Computed values

With r²SCAN+D4, we obtain for hexagonal Lu(OH)₃ an average volume per atom of 8.1 Å3/atom.
With r2SCAN, we obtain for K2FeO3 (space group P21/c) a largest atom-resolved magnetic moment of 2.86 μB, a net magnetization of 0.00 T and an E(lowest non-FM order) − E(FM) of -89 meV per magnetic atom.
Calculations on NdMnNiGe₂ (space group Cccm) with r2SCAN (remark: 4f moments left out) yield a net magnetization of 0.00 Bohr magnetons per atom.
Calculations on antifluorite Li₂Te with r²SCAN+D3(BJ) yield a calculated band gap Eg of 2.90 eV.
With PBE, we obtain for In₃Ge₂ (space group C2/m) a frequency of the lowest Γ-point optical mode (negative values denote imaginary frequencies) of 28.85 cm^-1.
Calculations on InGaN₂ (space group R3m) with PBEsol yield an average volume per atom of 13.4 Å3/atom.
With r2SCAN, we obtain for PbFCl-type CaFCl (at 4 GPa) a calculated lowest direct bandgap of 6.229 eV.
With rev-vdW-DF2, we obtain for a sheet of WSe2 a calculated lowest direct bandgap of 1.621 eV.
Calculations on NaPdIn (space group Cmcm) with r2SCAN yield an average volume per atom of 24.9 Å3/atom.
With r2SCAN, we obtain for LaCoGe₃ (space group I4mm) a bulk resistivity at room temperature of 26.4 μΩ·cm.
With LDA, we obtain for LaIn₃ (space group Pm3̄m) (+1.5% uniaxial strain along [110]) a DOS near EF (about ±0.2 eV) of 0.499 states/eV per atom.
With phonons alone in r²SCAN, at 300 K, we obtain for TcOsAl₂ (space group P4/nmm) a r2SCAN electron mean free path at room temperature of 7.4 nm.
With GW (G0W0@r²SCAN), we obtain for LiZrPtGa (space group F4̄3m) (start: r²SCAN) a calculated band gap Eg of 1.69 eV.
With PBEsol, we obtain for zinc-blende ZnSe (space group F-43m) an orientation-averaged phonon thermal conductivity at room temperature of 19.07 W/m-K and a Tr(κL)/3 at room temperature with zero isotopic mass variance of 20.05 W/m-K. As measured, ZnSe (F-43m) has a thermal conductivity of 17.68 W/(m K) (295 K, photopyroelectric diffusivity and effusivity).
Calculations on TiSi₂C₃ (space group P3m1) (-1.5% biaxial strain in the (0001) plane) with LDA yield a ΔE vs. the undeformed cell of 7.715 meV atom⁻¹ and an average in-plane normal stress (+ tensile, − compressive) of -7.792 GPa.
Calculations on Na2SbAsSe4 (space group P-1) with r²SCAN+rVV10 yield a density of 4.36 g/cm^3, an energy relative to competing phases of 14 meV atom⁻¹ and an E_coh of 3.05 eV atom⁻¹.